DFT results

We ran r2SCAN+rVV10 on a-(Al2O3)0.307(HfO2)0.458(SiO2)0.235 (remark: a learned potential made the glass) and found that its density ρ is 5.48 g cm⁻³.
We ran DFT-HSE06 on a neutral Ni vacancy in Ca3Ni2Zn2Sb4 (space group P-3m1) (33-atom cell, from the pure elements) (remark: doubtful: it includes the strain energy of another functional's geometry) and found that its formation enthalpy is -0.59 eV.
When substitutional manganese on the zinc site (MnZn) in tetragonal Zn2GaPN4 (space group No. 82) (Wyck. 2a, frac. coords. 0 0 0) is calculated with r2SCAN with HSE06 band edges, the number of unpaired electrons per defect of charge +3 is 2, the number of unpaired electrons per defect of charge +2 is 3, the number of unpaired electrons per defect of charge +1 is 4 and the number of unpaired electrons per defect of charge 0 is 5.
We ran DFT-r2SCAN on orthorhombic BaCa2 (space group No. 71) and found that its volume dependence of the magnetic moment, ∂ln m/∂ln V is 1.24 and its bulk modulus is 12.8 GPa.
We ran DFT-r2SCAN on cubic In7Te (space group No. 225) (+0.75% [110] uniaxial strain) (remark: doubtful: the k-mesh, or the interpolation on it, may be too coarse) and found that its density ρ is 6.942 g cm⁻³, its average nearest-neighbour interatomic distance is 3.395 Å, its shortest In–X distance (X in the first shell) is 3.395 Å, its distance from In to its farthest first-shell neighbor is 3.426 Å and its mean transverse strain ε_trans is -0.280 %.
We ran r2SCAN+rVV10 on tetragonal Cs2AgHgCl6 (space group No. 139) and found that its ΔEf is -1.45 eV per atom.
We ran DFT-r2SCAN on tetragonal MgNbIr2 (space group No. 139) and found that its partial DOS of Nb 4d states at EF per eV and Nb atom is 0.39 and its partial DOS of Ir 5d states at EF per eV and Ir atom is 0.21.
When Ba5B4O10F2 (space group C2/c) is calculated with DFT-r2SCAN, the bulk modulus is 69 GPa.
We ran DFT-r2SCAN on the (100) surface plane of orthorhombic CaW2O6 (space group No. 31) (a half layer of CaO2 termination above 2 O) and found that its mean of the two principal surface stresses (tension positive) is 0.3 N/m.
When trigonal Rb3V(PO4)2 (space group No. 164) is calculated with DFT-HSE06, the calculated smallest direct band-gap energy Eg,dir is 3.19 eV.
When AgIrF6 (space group R-3) is calculated with DFT-r2SCAN, the ΔEf is -1.61 eV per atom.
When Y6AgZn5 (space group Cmmm) is calculated with DFT-r2SCAN, the ΔEf is -0.38 eV per atom.
We ran DFT-r2SCAN on monoclinic Y3GeOS (space group No. 11) and found that its unscreened plasma frequency is 2.31 eV, its root-mean-square Fermi velocity is 4.08 ×10⁵ m/s, its bulk resistivity × electron mean free path is 39.3 ×10⁻¹⁶ Ω m², its minimum plasma energy ħω_p is 1.80 eV, its ωp,max is 2.56 eV and its electrical resistivity times electron mean free path (ρ·λ) for transport along the best axis is 33.1 ×10⁻¹⁶ Ω m².
We ran DFT-HSE06 on a neutral indium monovacancy (v_In) in tetragonal Sc2VInN (space group No. 123) (30-atom supercell, referenced to the pure elements) (remark: doubtful: it includes the strain energy of another functional's geometry) and found that its formation enthalpy is 2.78 eV.
We ran DFT-r2SCAN on CeCr2IO8 (space group Cmmm) and found that its 5d-projected electron count per Ce site in the occupied bands is 1.3, its occupied Ce 5d band centre relative to EF is -4.43 eV, its 4f-projected electron count per Ce site in the occupied bands is 0.9, its occupied Ce 4f band centre relative to EF is -2.36 eV, its 3d-projected electron count per Cr site in the occupied bands is 4.0 and its occupied Cr 3d band centre relative to EF is -2.38 eV.
When a HfO2(100) [P4_2/nmc]/BaTe2(112) [I4/mcm] stack is calculated with r2SCAN+rVV10, the interface separation energy is 0.82 J m⁻², the shortest distance across the interface is 2.67 Å and the interface dipole potential is -0.58 eV.
We ran r2SCAN+rVV10 on orthorhombic Mg2SnO4 (space group No. 74) and found that its total magnetic moment per atom is 0.00 μB per atom.
We ran r2SCAN+rVV10, harmonic on trigonal InSb4Te7 (space group No. 164) and found that its lowest cell-doubling phonon frequency (r2SCAN, negative if imaginary) is 11 cm^-1, its highest Γ-point phonon frequency without LO-TO splitting (r2SCAN) is 172 cm^-1, its lowest optical phonon frequency ω_opt(Γ) in r2SCAN (< 0 if imaginary) is 16 cm^-1, its phonon DOS centroid (r2SCAN) is 87 cm^-1, its DFT-r2SCAN zero point energy is 16.2 meV atom⁻¹ and its upper-to-lower edge frequency ratio of the lowest phonon band gap (r2SCAN, 1 if no gap) is 1.
When trigonal Ba3BiRh2O9 (space group No. 164) is calculated with DFT-r2SCAN, the first-neighbor distance r(Rh–O) is 1.97 Å, the first-neighbor distance r(Bi–O) is 2.24 Å and the first-neighbor distance r(Ba–O) is 2.89 Å.
We ran DFT-r2SCAN on AgPuTiS4 (space group Imma) and found that its partial DOS of Ag 4d states at EF per eV and Ag atom is 0.010, its partial DOS of Pu 6d states at EF per eV and Pu atom is 0.044, its partial DOS of Pu 5f states at EF per eV and Pu atom is 2.25, its partial DOS of Ti 3d states at EF per eV and Ti atom is 0.48 and its partial DOS of S 3p states at EF per eV and S atom is 0.030.
We ran OFR2 on substitutional cobalt on the germanium site (CoGe) in orthorhombic MgGeN2 (space group No. 33) (substituted fraction x = 1/8) (remark: doubtful) and found that its calculated maximum gap around the Fermi energy is 0.590 eV. Experiment gives MgGeN2 (Pna21) a band gap of 4.28 eV (film, optical transmittance).
We ran r2SCAN+rVV10 on monoclinic PuICl6 (space group No. 12) and found that its ΔEf is -1.29 eV per atom.
When cubic Ba2MgIn (space group No. 225) is calculated with DFT-r2SCAN, the R(450 nm) is 65 %, the R(550 nm) is 64 %, the R(633 nm) is 62 % and the R(650 nm) is 60 %.
We ran r2SCAN with HSE06 band edges on substitutional chlorine on the oxygen site (ClO) in α-ZnP2O6 (Wyckoff position 8f (0.15, 0.26, 0.19), at the chemical potential limit most favorable to the defect) and found that its defect formation energy ΔHD,q (q = +1, EF = EV) is -1.91 eV, its defect formation energy ΔHD,q (q = 0, EF = EV) is 3.15 eV and its defect formation energy ΔHD,q (q = -1, EF = EV) is 7.73 eV.